DFT (r2SCAN) run on YRh2Zn (space group Fm-3m) finished: N_4d(EF) of Y in states/(eV·Y atom) = 0.38, N_4d(EF) of Rh in states/(eV·Rh atom) = 0.57, N_3d(EF) of Zn in states/(eV·Zn atom) = 0.007
rVV10 run on B2 MgAg finished: average volume per atom = 18.6 Å³/atom [lab value: volume 17.64 Å³/atom (diffraction)]
SevenNet-l3i5 (machine-learned potential) run on Au4Ag (space group C2/m) (remark: doubtful; without LO-TO splitting) finished: highest Γ-point phonon frequency = 122 1/cm
SevenNet-0 (machine-learned potential) run on TaTiNb4Si4 (space group P4/m), -0.5% biaxial strain in the (001) plane finished: lowest optical-branch frequency at the BZ center (negative for an imaginary mode) = 68.20 1/cm
PET-OMAD-S (machine-learned potential) run on SnSi5 (space group Cmc21) finished: average volume per atom = 23.5 Å³/atom
DFT-PBEsol run on MgCdZn5Se7 (space group R3m) finished: E_f = -0.72 eV atom⁻¹
r²SCAN with HSE06 band edges run on Mg2VN3 (space group Cmc2_1), C-for-N substitution (C_N), site 4a at 0 0.36 0.13 finished: zero-phonon line (ZPL) for electron capture at q = 0 = 1.71 eV, Franck–Condon relaxation energy on electron trapping by the 0 charge state = 0.39 eV, mean phonon energy ħω for electron capture at q = 0 = 78 meV, emission peak energy for radiative electron capture in charge state 0 = 1.32 eV
r²SCAN+rVV10 run on YCu3Sb3 (space group Pmn21) finished: total magnetic moment per atom = 0.00 μB per atom
DFT (r2SCAN) run on Sc2SSe2 (space group Immm) finished: average electron effective mass = 0.46 mₑ
r²SCAN+rVV10 run on amorphous Si83P17 oxide (remark: a learned potential made the glass) finished: optical relative permittivity ε_opt = 2.19, relative permittivity εr (static) = 4.11
DFT (r2SCAN) run on Au5SiSb (space group P4/mmm) finished: volume-normalised absorption cross-section of a small spherical particle in water over 400–700 nm = 12 μm²/μm³, volume-normalised absorption cross-section of a small spherical particle in water over 700–1350 nm = 3.8 μm²/μm³
DFT (r2SCAN) run on Sc3Fe2Co7 (space group R-3m) finished: shortest Co–Co bond length = 2.39 Å, distance between the nearest iron and cobalt atoms = 2.41 Å, distance between the nearest scandium and cobalt atoms = 2.81 Å, distance between the nearest scandium and iron atoms = 2.84 Å
DFT (r2SCAN) run on Cs2K3OsO6 (space group C2/m) finished: TN = 27 K, TMF = 38 K, Curie–Weiss θ = 2.3 K, spin wave (SW) bandwidth WSW = 30 meV, fastest spin-wave speed = 11 km/s, minimum spin-wave velocity = 3.9 km/s
DFT (r2SCAN) run on SrTaIr (space group P4/nmm) finished: E_f = -0.44 eV atom⁻¹
hybrid DFT (HSE06) run on Y3NbO7 (space group C2221) finished: E_f = -3.49 eV atom⁻¹
DFT (r2SCAN) run on LaBi2O4I (space group P4/mmm) finished: m*_DOS (electrons) = 0.27 mₑ, 300 K effective density of conduction-band states NC = 3.6e+18 cm⁻³, energy difference between the first and second conduction bands = 1.61 eV, effective mass (holes) = 0.88 mₑ, hole density-of-states effective mass = 3.3 mₑ, valence-band effective DOS at 300 K = 1.5e+20 cm⁻³
DFT-PBEsol run on Ca2Ni4AgAs3 (space group P-4m2) finished: lowest optical-branch frequency at the BZ center (negative for an imaginary mode) = 60.57 1/cm
r²SCAN+rVV10 run on Sb2Se (space group C2/m) finished: 46 component of the elastic stiffness tensor in Voigt notation = 4.7 GPa
DFT (r2SCAN) run on La3Cu3Zn (space group Cmcm) finished: lanthanum 5d occupation number per atom = 2.5, EF-referenced center of mass of the occupied La 5d partial DOS = -1.76 eV, lanthanum 4f occupation number per atom = 0.2, EF-referenced center of mass of the occupied La 4f partial DOS = -1.51 eV, copper 3d occupation number per atom = 9.7, EF-referenced center of mass of the occupied Cu 3d partial DOS = -3.29 eV
DFT (r2SCAN) run on BaCdAsF (space group P4/nmm) finished: highest polar longitudinal optical phonon frequency = 327 1/cm
DFT (r2SCAN) run on Ba2Lu2O5 (space group Ima2) finished: c-axis electron effective mass = 0.51 mₑ, me* along a = 0.58 mₑ, electron effective mass along the b axis = 0.59 mₑ
PET-OMat-S (machine-learned potential) run on AgCu3Al2 (space group P3m1) finished: isotropic shear modulus μ (Hill approximation) = 18.87 GPa, modulus of elasticity (Hill average) = 53.54 GPa, C11 = 154.7 GPa, C12 = 97.08 GPa, C13 = 72.54 GPa, C33 = 201.0 GPa
SOGGA run on Pb6SSe3Te2 (space group Pmm2) finished: E_f = -0.43 eV atom⁻¹
r²SCAN+SOC run on CdInSbSe (space group R3m), electrons in the conduction band (remark: The undoped crystal's own electrons and holes change the coefficient by 10 μV/K or more up to 10¹⁸ per cm³ at 300 K, up to 10¹⁹ at 600 K and up to 10¹⁹ at 900 K, and the second set's often at heavier doping and lower temperature too. Those values hang on the gap, and on giving electrons and holes the same relaxation time. r2SCAN usually makes a gap too narrow. HSE06 gives these bands a gap of 0.18 eV) finished: Seebeck coefficient (1e+18 cm⁻³ doping, 300 K) = -78 μV/K, Seebeck coefficient (1e+19 cm⁻³ doping, 300 K) = -60 μV/K
DFT (r2SCAN) run on FePdSb6 (space group C2/m) finished: electronic DOS at the Fermi energy = 0.003 per eV per atom
DFT (r2SCAN) run on Ca3SeF3 (space group R-3) finished: shear modulus = 34.2 GPa, Young's modulus E = 85.6 GPa, Poisson's coefficient ν = 0.25, density ρ = 3.17 g/cm3, modulus of hydrostatic compression = 57.4 GPa, universal elastic anisotropy index = 0.10
r²SCAN+rVV10 with HSE06 band edges run on hexagonal AlN(10-10) deposited on hexagonal Na3P(10-11) finished: band offset VBM(AlN) − VBM(Na3P) = -1.17 eV, band offset CBM(AlN) − CBM(Na3P) = 3.32 eV
DFT (r2SCAN) run on V6GeP (space group Pm-3) finished: shortest V–V bond length = 2.26 Å, distance between the nearest vanadium and phosphorus atoms = 2.59 Å, distance between the nearest vanadium and germanium atoms = 2.63 Å
DFT (r2SCAN) run on Ca2Cu3Ga6 (space group P-62m) finished: total magnetic moment per atom = 0.00 μB per atom
DFT (r2SCAN) run on Cu3Te2S (space group Cmcm) finished: Fermi-level DOS including spin-orbit effects = 0.32 per eV per atom
DFT (r2SCAN) run on scandium monocarbide (ScC) (space group Pnma) finished: plasma energy ħω_p = 1.86 eV, rms band velocity at the Fermi level = 2.49 ×10⁵ m/s, electrical resistivity times electron MFP = 38.6 ×10⁻¹⁶ Ω m², ħω_p,min = 1.43 eV, largest principal plasma frequency = 2.29 eV, product of resistivity and electron mean free path along the most favourable axis = 26.2 ×10⁻¹⁶ Ω m²
PET-OMat-S (machine-learned potential) run on MnPd (space group Cmmm) (remark: not the ground state) finished: lowest optical-branch frequency at the BZ center (negative for an imaginary mode) = 66.95 1/cm